DFT results

r2SCAN+rVV10 run on CrTeS (R-3m) finished: magnetization M = 0.8 μ_B/atom
r2SCAN+U run on MoTlF4 (C2/c) finished: magnetization M = 0.0 μ_B/atom
r2SCAN+rVV10 run on CdClF (P4/nmm) finished: magnetization M = 0.0 μ_B/atom
PBEsol run on Pt3Ni4 (Immm) finished: magnetization M = 0.5 μ_B/atom
r2SCAN run on U3K2N6 (C2/m) finished: magnetization M = 0.0 μ_B/atom
r2SCAN+rVV10 run on MoVTe4 (Cm) finished: magnetization M = 0.0 μ_B/atom
r2SCAN run on Co3MnB4 (Pm) finished: magnetization M = 0.3 μ_B/atom [lab value: Co0.75Mn0.25B (alloy, Pnma): saturation moment per atom 0.2646 μB (VSM)]
r2SCAN+rVV10 run on CaGeAs (P21/c) finished: magnetization M = 0.0 μ_B/atom
r2SCAN run on PuCoTlS3 (P21/m) finished: magnetization M = 0.0 μ_B/atom
PBEsol run on RhAu (P-6m2) finished: magnetization M = 0.3 μ_B/atom
r2SCAN+U run on Li3VH2P2O9 (C2/m) finished: magnetization M = 0.1 μ_B/atom
PBE+U run on clinopyroxene FeCaSi2O6 (remark: in its own antiferromagnetic order) finished: magnetization M = 0.0 μ_B/atom